First-principles data

Dy3CuGeSe7 in No. 173
functional: r2SCAN
ratio of bulk modulus to shear modulus: 2.08
longitudinal sound velocity: 3.65 km/s
S-wave velocity VS: 1.98 km/s
average speed of sound: 2.20 km/s
Debye temperature TD: 230 K
κph,min: 0.52 W/m·K

NiBi2 on a Ge (100) substrate
functional: r2SCAN
areal energy density of the interface: 0.51 J/m²

Na4RaP2 in No. 166, -1% uniaxial strain along [1-100]
functional: r2SCAN
remark: without LO-TO splitting
ω_max(Γ): 249 cm^-1

V3B7O12NI in No. 120
functional: r²SCAN+U
maximum local magnetic moment: 2.13 μ_B
saturation magnetization: 0.41 T
magnitude of the spin polarisation of the Fermi-level density of states: 100 %
magnetic energy difference ΔE = E_other − EFM (lowest-energy other order): 6 meV per magnetic atom

Pd2Pt5Bi in No. 55
functional: r2SCAN
imaginary part of the dielectric constant due to interband transitions at 3 eV: 14
imaginary part of the dielectric constant due to interband transitions at 5 eV: 6.3

Ga2HfF6 in P-3m1
functional: r²SCAN+rVV10
energy above hull (E_hull): 177 meV/atom
energy of cohesion: 4.99 eV/atom
calculated density: 4.39 g/cc
heat of formation with spin-orbit effects included: -2.981 eV/atom

Ba7Fe7F34 in No. 12
functional: r²SCAN+U
Bader partial charge averaged over Ba sites: 1.76 e
Bader partial charge averaged over Fe sites: 2.06 e
Bader partial charge averaged over F sites: -0.79 e

KAlBiH in P3m1
functional: r2SCAN
mean atomic volume: 26.3 Å^3/atom

Ag13Al3 in No. 38
functional: r2SCAN
shortest Ag–Ag distance: 2.81 angstrom
Ag–Al nearest-neighbor distance: 2.82 angstrom

AgZn6Al5 in C2/m
functional: r2SCAN
remark: metallic, and in good metals electrons carry most of the heat
ratio of bulk modulus to shear modulus: 2.82
longitudinal sound velocity: 4.83 km/s
S-wave velocity VS: 2.37 km/s
average speed of sound: 2.66 km/s
Debye temperature TD: 319 K
κph,min: 0.86 W/m·K

CaCdOSe in No. 186
functional: r2SCAN
mean atomic volume: 21.0 Å^3/atom

La4GeBiSe2 in P2/m
functional: r²SCAN+rVV10
occupied Ge 4p band center relative to the Fermi level: -1.30 eV
n(Bi 6s) per atom summed over filled states: 1.5
occupied Bi 6s band center relative to the Fermi level: -10.71 eV
n(Bi 6p) per atom summed over filled states: 3.6
occupied Bi 6p band center relative to the Fermi level: -2.15 eV
n(Se 4p) per atom summed over filled states: 4.6

CaAl2C2 in No. 164
functional: r2SCAN
remark: without LO-TO splitting
ω_max(Γ): 596 cm^-1

Ca2NiPd3 in No. 166
functional: r2SCAN
C11: 170 GPa
C12: 77.1 GPa
C13: 65.2 GPa
C33: 176 GPa
C44: 35.0 GPa
C14: 6.8 GPa

SrCa4P8 in No. 12
functional: r2SCAN
static dielectric constant κ: 15.1

non-crystalline SiCO (atomic ratio Si:C:O = 67:25:8, 2.517 g/cc)
functional: r2SCAN
remark: a learned potential made the glass
static k value: 13.847

Ag5Hg2In5(SO4)12 (011) in No. 3
functional: r2SCAN
remark: perhaps lowered by a distortion
γ_surf: 0.46 J/m²

BaSr2I6 in No. 15
functional: HSE06
theoretical smallest direct band-gap energy Eg,dir: 4.94 eV

ordered Ba0.5Sr0.25Ca0.25Te in No. 10, at 600 K
functional: r²SCAN+rVV10
κph ∥ a: 2.0 W/m·K
κL,b: 2.2 W/m·K
lattice thermal conductivity along [001]: 2.2 W/m·K

Bi2Fe4O9 in Pbam
functional: r2SCAN
calculated density: 6.41 g/cc
energy relative to the most stable decomposition products: -1 meV/atom
energy of cohesion: 4.81 eV/atom
experiment: density = 6.51 g/cm³ (orthorhombic, ceramic)

HfRu5Ga4 in No. 123
functional: r2SCAN
N(EF): 0.65 per eV per atom

ferroelectric orthorhombic hafnium dioxide, interstitial nickel atom, in the growth that favours it most
functional: r²SCAN with HSE06 band edges
remark: further charges may be stable
defect formation energy with EF halfway between the VBM and CBM: 3.20 eV

Sr2ZnPN in No. 11
functional: r²SCAN shifted to the HSE06 gap
n∞: 2.64
ε∞: 6.95
RI at 589 nm: 3.04
optical birefringence (λ → ∞): 0.305
optical birefringence at 589 nm: 0.590
absorption threshold for vertical transitions at α = 1 μm⁻¹: 2.19 eV

cubic ScPt (110)/orthorhombic SrSn (010)
functional: r²SCAN+rVV10
interfacial work of separation: 1.51 J/m²
minimum interfacial distance: 2.99 angstrom
contact potential across the interface: 1.66 eV

Ba2PtAgZn in P21/m
functional: r2SCAN
ε′(633 nm): -2.3
ε2 at 633 nm: 10

MnSnWO6 in No. 163
functional: r²SCAN+U shifted to the HSE06 gap
absorption threshold for vertical transitions at α = 1 μm⁻¹: 3.01 eV
theoretical absorption edge offset above Eg: 0.15 eV
absorption threshold for vertical transitions at α = 10 μm⁻¹: 3.32 eV
linear absorption coefficient (direct transitions, 589 nm): 0.00 per μm
ideal solar conversion efficiency of a 0.5 micron thick PV cell without phonon-assisted absorption: 4.2 %

ordered Sr2FeW0.2Mo0.8O6 in No. 2
functional: r²SCAN+U
C45: -5.1 GPa
C46: -2.8 GPa
C56: -2.5 GPa

Ca2Pd3ZnGe4 in P-4m2
functional: r2SCAN
n(Pd 4d) per atom summed over filled states: 9.3
occupied Pd 4d band center relative to the Fermi level: -3.65 eV
n(Zn 3d) per atom summed over filled states: 10
occupied Zn 3d band center relative to the Fermi level: -7.50 eV
n(Ge 4s) per atom summed over filled states: 1.6
occupied Ge 4s band center relative to the Fermi level: -8.71 eV

Ni2VGa in No. 139
functional: r2SCAN
mean atomic volume: 11.9 Å^3/atom
experiment: Ni2VGa (Fm-3m): volume = 12.23 Å³/atom (diffraction)

ScRh2Sb2 in No. 59
functional: r2SCAN
calculated density: 8.38 g/cc

InGaTe3 in Cmc21, +3% uniaxial strain along [100]
functional: r²SCAN+D3(BJ)
strain energy per atom: 4.976 meV/atom
uniaxial stress σ (positive in tension): 1.601 GPa

Nb2Ru in P-3m1, (10-10) surface, ending in NbRu over 2 Nb
functional: r2SCAN
direction-averaged surface stress (tensile positive): 2.0 N/m